{"formula": "Co3Sn2S2", "sg": "R-3m", "xc": "LAK", "formation energy [eV per atom]": -0.12}
{"formula": "HfH2Te2", "sg": "C2/m, monoclinic", "xc": "rev-vdW-DF2", "remark": "without LO-TO splitting", "highest-frequency Γ mode without LO–TO splitting [cm-1]": 4229}
{"formula": "La6Te3SeS2", "sg": "C2/m, monoclinic", "xc": "r²SCAN+rVV10", "elastic tensor component C44 [GPa]": 55.9, "elastic tensor component C55 [GPa]": 55.7, "elastic tensor component C66 [GPa]": 35.7, "elastic tensor component C15 [GPa]": -26.9, "elastic tensor component C25 [GPa]": 27.1, "elastic tensor component C35 [GPa]": 0.0}
{"formula": "9R Cu", "xc": "r²SCAN+D3(BJ)", "volume per atom [Å³ per atom]": 11.2, "experimental value": "Cu (Fm-3m): volume 11.81 Å³/atom (diffraction)"}
{"formula": "Zr2Ni2SnSb", "sg": "I-42d", "xc": "r2SCAN meta-GGA", "Zr 4d projected DOS at the Fermi level (states/eV per Zr atom)": 0.63, "Ni 3d projected DOS at the Fermi level (states/eV per Ni atom)": 0.35, "Sn 5s projected DOS at the Fermi level (states/eV per Sn atom)": 0.006, "Sn 5p projected DOS at the Fermi level (states/eV per Sn atom)": 0.17, "Sb 5s projected DOS at the Fermi level (states/eV per Sb atom)": 0.009, "Sb 5p projected DOS at the Fermi level (states/eV per Sb atom)": 0.15}
{"formula": "K2LiTlSb2", "sg": "Ibam, orthorhombic", "xc": "r²SCAN+rVV10", "electric field gradient (EFG) Vzz at potassium nuclei [×10²¹ V/m²]": -0.80, "quadrupole asymmetry parameter for potassium": 0.21, "magnitude of the K quadrupole coupling constant [MHz]": 1.17, "highest zero-field quadrupole resonance frequency of the K nuclei [MHz]": 0.587, "electric field gradient (EFG) Vzz at lithium nuclei [×10²¹ V/m²]": -0.06, "quadrupole asymmetry parameter for lithium": 0.62}
{"formula": "Tl2CuCdBr6", "sg": "I4/m, tetragonal", "xc": "HSE06 hybrid DFT", "calculated direct band gap [eV]": 1.78, "calculated energy gap including spin-orbit interaction [eV]": 1.71}
{"formula": "TiMoCo3Al3", "sg": "P-4m2", "xc": "PET-OMat-S (machine-learned potential)", "formation energy [eV per atom]": -0.29}
{"formula": "La2ZnZrO6", "sg": "R-3, rhombohedral", "xc": "r2SCAN meta-GGA", "electron effective mass for density of states calculations [m0]": 6.0, "conduction band effective density of states Nc at 300 K [cm⁻³]": 3.6e+20, "gap to the next-higher conduction band [eV]": 0.12, "hole effective mass mh* [m0]": 1.3, "m*_DOS,h [m0]": 4.0, "effective density of states for holes at T = 300 K [cm⁻³]": 2e+20}
{"formula": "ordered AgCd0.5Zn1.5Al0.5Ga0.5S4", "sg": "P1, triclinic", "xc": "DFT (PBEsol)", "average high-frequency dielectric constant": 6.371, "n_avg (long-wavelength limit, mean over directions)": 2.524}
{"formula": "Hf4AlSn", "sg": "I422", "xc": "r2SCAN meta-GGA", "volume-normalized absorption cross section of a small nanosphere in water (400–700 nm) [μm²/μm³]": 14, "volume-normalized absorption cross section of a small nanosphere in water (700–1350 nm) [μm²/μm³]": 6.4}
{"formula": "BaSrO2", "sg": "R-3m", "case": "at 300 K", "xc": "r2SCAN meta-GGA", "cutoff frequency for 50% of the phonon heat transport in 100 nm grains [cm-1]": 84, "cutoff frequency for 90% of the phonon heat transport in 100 nm grains [cm-1]": 302}